Computed values

| Formula | Space group | Case | Method | Remark | Result | measured |
|---|---|---|---|---|---|---|
| Mn₃Pt₂ | No. 123 | - | DFT-PBEsol | not the ground state; doubtful; without LO-TO splitting | highest Γ-point phonon frequency 263 cm^-1 | - |
| Li₂SrOsO₆ | No. 225 | - | DFT-PBEsol | - | lowest optical-branch frequency at the BZ center (negative for an imaginary mode) -209.4 cm^-1 | - |
| Ti10BSb6 | P-31m | - | DFT-r2SCAN | - | unscreened intraband plasma energy 2.19 eV; minimum Drude plasma frequency over polarization directions 1.72 eV; lowest plasmon energy 17.89 eV; solar energy absorption of an opaque layer 47 %; visible light transmission (VLT) through a 10 nm film 26 %; spectral width of the hyperbolic regime 0.00 eV | - |
| Y₂AlSi₂ | No. 71 | - | DFT-r2SCAN | - | CIE 1976 lightness 76; CIELAB a* (+ red, − green) -1; b* coordinate in CIELAB colour space 2; chroma C* 2 | - |
| MnFe₃In₂O₉ | No. 63 | - | r²SCAN+U+rVV10 | - | D_calc 5.81 g cm⁻³; formation energy with respect to competing phases 46 meV/atom | - |
| RbPtPb₂ | No. 63 | - | DFT-r2SCAN | - | distance between the nearest platinum and lead atoms 2.85 angstrom; distance between the nearest rubidium and platinum atoms 3.59 angstrom | - |
| Hf2Sn2C3O | R-3m | at 15 GPa | DFT-r2SCAN | - | C33 401.7 GPa; C44 69.70 GPa; isotropic Poisson ratio (VRH) 0.299; polycrystalline longitudinal sound velocity 6.040 km/s; transverse elastic wave velocity in the polycrystal 3.237 km/s; Debye temperature from elastic constants 466.3 K | - |
| Sn₇C | No. 215 | - | DFT-PBEsol | - | lowest optical-branch frequency at the BZ center (negative for an imaginary mode) 35.79 cm^-1 | - |
| Au(BF₄)F | No. 85 | - | DFT-r2SCAN | - | effective mass of electrons in the (001) plane 26 m0; electron mass parallel to the c-axis 0.93 m0 | - |
| Ag3ZrF8 | Pm-3m | - | DFT-r2SCAN | - | electronic DOS at the Fermi energy 0.70 per eV per atom | - |
| Ga₂Te₂ICl | No. 8 | - | r²SCAN+rVV10 shifted to the HSE06 gap | - | n (λ = 589 nm, E at 20° to c) 2.47; principal refractive index at 589 nm (23° from a) 2.57; nb(589 nm) 2.78 | - |
| Ga₂GeO₅ | No. 63 | - | DFT-r2SCAN | - | average volume per atom 10.8 A^3/atom | - |
| Cr2GaC MAX phase | P63/mmc | -1% biaxial strain in the (0001) plane | optPBE-vdW | - | electronic DOS in a window of about ±0.2 eV centered on the Fermi energy 0.860 states/eV per atom; strain energy 2.064 meV/atom; average in-plane stress (tensile positive) -3.097 GPa | - |
| K4La3PuO8 | R-3m | - | DFT-r2SCAN | - | magnetic moment at the Pu site 4.40 Bohr magnetons | - |
| LuNi4Cd | F-43m | - | DFT-r2SCAN | - | electrical resistivity at 300 K 11.0 μΩ-cm | - |
| LaPdGa₅ | No. 123 | neutral vacancy on the gallium sublattice (V_Ga) (3-fold site), 28-atom supercell, referenced to the pure elements | DFT-HSE06 | doubtful: it includes the strain energy of another functional's geometry | formation energy E_f 0.92 eV | - |
| Y₈NTe₃S₃ | No. 166 | - | r²SCAN+rVV10 | - | electronic DOS at the Fermi energy 0.36 per eV per atom | - |
| TlInSe2 | R3m | - | PET-MAD-S 1.6 (machine-learned potential) | - | average volume per atom 27.2 A^3/atom | TlInSe2 (I4/mcm): volume 27.77 Å³/atom (diffraction) |
| CsTmCdTe₃ | No. 63 | - | r²SCAN+rVV10 | 4f levels left out | calculated E_gap 1.84 eV | band gap 2.01 eV (orthorhombic) |
| CaSO₄ | No. 181 | p-type conduction | r²SCAN+SOC | - | thermoelectric power at 600 K and a carrier density of 1e+18 cm⁻³ 759 μV K⁻¹; thermoelectric power at 600 K and a carrier density of 1e+19 cm⁻³ 561 μV K⁻¹; thermoelectric power at 600 K and a carrier density of 1e+20 cm⁻³ 364 μV K⁻¹; thermoelectric power at 600 K and a carrier density of 1e+21 cm⁻³ 173 μV K⁻¹ | - |
| MoNi₉Ga₂ | No. 123 | - | DFT-r2SCAN | - | ΔEf -0.21 eV per atom | - |
| Ca₂AgAu | No. 26 | - | DFT-r2SCAN | - | electronic DOS at the Fermi energy 0.50 per eV per atom | - |
| BeAlAsTe | No. 156 | - | QSGW | - | QSGW direct band gap 3.23 eV | - |
| LaAu₄ | No. 139 | - | r²SCAN+SOC | - | average volume per atom 21.5 A^3/atom | - |
| V₅Co₈ | No. 166 | - | DFT-r2SCAN | - | nearest-neighbour Co–Co distance 2.26 angstrom; distance between the nearest vanadium and cobalt atoms 2.35 angstrom; nearest-neighbour V–V distance 2.47 angstrom | - |
| HfZrZn₂Cu₂Al₂ | No. 115 | - | PET-OMAD-S (machine-learned potential) | - | lowest optical-branch frequency at the BZ center (negative for an imaginary mode) 34.71 cm^-1 | - |
| AgScTe₂O₈ | No. 65 | - | DFT-r2SCAN | - | interband threshold energy Eib 0.79 eV; solar energy absorption of an opaque layer 82 %; visible light transmission (VLT) through a 10 nm film 80 %; spectral width of the hyperbolic regime 0.00 eV; interband ε2 averaged over 800–2500 nm 2.1 | - |
| VPt₂Pd | No. 123 | neutral nitrogen interstitial defect (Nᵢ), 32-atom supercell, referenced to the pure elements | r²SCAN+rVV10 | - | formation energy E_f 1.67 eV | - |
| Sr₂Zn₆Sn₃ | No. 157 | neutral vacancy on the tin sublattice (V_Sn), calculated in a cell of 33 atoms | rMS-RPBEl | - | electronic DOS in a window of about ±0.4 eV centered on the Fermi energy 0.312 states/eV per atom | - |
| SiTe | No. 36 | - | DFT-r2SCAN | - | r2SCAN band gap without spin-orbit coupling 0.67 eV | SiTe (amorphous): optical gap 1.24 eV (mobility edge to mobility edge transition, pump-probe reflectivity) |
| La2Pd3PtSi4 | P-4m2 | - | DFT-r2SCAN | - | reflectivity (450 nm) 44 %; reflectivity (550 nm) 44 %; reflectivity (633 nm) 51 %; reflectivity (650 nm) 52 % | - |
| ordered NiGa₀.₅Al₀.₅ | No. 194 | - | DFT-PBEsol | - | average volume per atom 12.6 A^3/atom | - |